Calculated properties

| Formula | Space group | Case | Functional | Remark | Result | measured |
|---|---|---|---|---|---|---|
| KAlSiO$_{4}$ | I-4, #82 | - | GGA-PBEsol | without LO-TO splitting | highest zone-center phonon frequency 997 cm-1 | - |
| BeB$_{2}$C$_{2}$ | Pmmn, #59 | evaluated at temperature T = 300 K | r²SCAN | - | median free path (heat carriers) 180 nm; median speed (heat carriers) 9.4 km/s; median lifetime (heat carriers) 17 ps | - |
| Be$_{2}$GeSiP$_{4}$ | I-4, #82 | - | r²SCAN with spin–orbit coupling | - | valence split off energy 0.069 eV; valence spin splitting 0.00 meV; conduction spin splitting 0.00 meV | - |
| Cs$_{3}$Tl$_{3}$VBr$_{8}$ | R-3m, #166 | - | r²SCAN+U+rVV10 | - | hole mass (in the ab plane) 15 m_e | - |
| ErBi$_{2}$O$_{4}$Br | P4/mmm, #123 | evaluated at temperature T = 600 K | r²SCAN | - | median speed (heat carriers along the best direction) 2.0 km/s; median lifetime (heat carriers along the best direction) 6.1 ps | - |
| TlI-type AgCl | Cmcm | - | HSE | - | computed least direct gap 3.49 eV | AgCl (Fm-3m): smallest direct gap 5.1 eV (roughly, at an unstated temperature, from the absorption edge) |
| cubic double perovskite strontium aluminum tantalate | - | at 10 GPa | HSE06+BSE | - | binding energy of the lowest direct exciton 0.679 eV; refractive index at 589 nm with excitons 2.122 | - |
| Eu$_{3}$HgO | Pm-3m, #221 | - | r²SCAN+rVV10 | - | interband ε2 (3 eV) 5.3; interband ε2 (5 eV) 6.2 | - |
| monoclinic La2MnAlS6 | P2_1/c | - | r²SCAN | - | volume 21.1 Å³/atom | - |
| Ti2CAs | R3m | - | mBEEF | - | formation energy -0.92 eV/atom | - |
| CsYCdTe3 | Cmcm | - | r²SCAN+rVV10 | - | volume 36.9 Å³/atom | - |
| Pb$_{2}$Eu$_{2}$O$_{7}$ pyrochlore | - | - | r²SCAN | - | formation energy -2.04 eV/atom | - |